DFT results

formula  symmetry  case  measured  functional  remark  result
PtSi2As2  Cc  -  -  r2SCAN+rVV10  -  average volume per atom 19 Å³ per atom
CaAu3P2  R-3m, rhombohedral  -  -  r2SCAN+rVV10  -  formation energy from the elements -0.5 eV/atom
Lu6(BO3)4(CO3)2(C2O4)  P21/c  -  -  r2SCAN, of the electrons alone, at long wavelengths  -  refractive index n 1.711; Δn 0.054
Ba3CdO4  Pm-3m, cubic  -  -  PBEsol  doubtful: it includes the strain energy of another functional's geometry  formation energy from the elements -2.0 eV/atom
BiIn  P4/mmm, tetragonal  -  BiIn (P4/nmm): Debye temperature 120 K (single crystal, calorimetric, adiabatic heat-pulse calorimetry)  PET-OMAD-S (machine-learned potential)  -  G_H 8.30 GPa; E_Hill 23.50 GPa; isotropic Poisson ratio (VRH) 0.416; longitudinal sound speed in the polycrystalline material 2.468 km s⁻¹; polycrystalline transverse sound velocity 0.936 km s⁻¹; elastic Debye temperature θ_D 103.7 K
ErThAl4  P6/mmm, hexagonal  -  -  r2SCAN  4f moments left out  net magnetic moment μ 0.0 μB per atom
wurtzite BeO  -  -  density 3.03 g/cm³ (alpha, 300 K), cohesive energy 1183.1 kJ/mol (298.15 K, enthalpy of atomisation at 298 K)  r2SCAN+rVV10  -  crystal density 3.05 g/cm3; energy of cohesion 6.39 eV/atom
vacancy-ordered double perovskite Cs2PtBr6  Fm-3m, cubic  -  -  HSE06 under pressure (with r2SCAN+rVV10's cells and pressures)  -  HSE06 hydrostatic gap deformation potential ∂E_g/∂ln V 2.35 eV; dE_g/d ln V of the lowest direct gap (HSE06) 2.28 eV
KNaSb2S4  C2, monoclinic  gap: HSE06, wavelength: 589, thickness: 500  -  r2SCAN with spin-orbit coupling, by independent particles and with the shift to HSE06's gap  rough  absorption coefficient α at λ = 589 nm (SOC included) 0.57 per μm
NaAu4InGa3  C2, monoclinic  -  -  r2SCAN  -  crystal density 9.53 g/cm3; energy of cohesion 3.12 eV/atom; Fermi-level density of states 0.185 per eV per atom
RbCN  R3m, rhombohedral  -  RbCN (Fm-3m): formation enthalpy -117 kJ/mol (298.15 K)  PBEsol  -  formation energy from the elements -0.2 eV/atom
wurtzite SiC  -  -  -  PBE  -  softest optical mode frequency at q = 0 (negative if unstable) 257.1 cm-1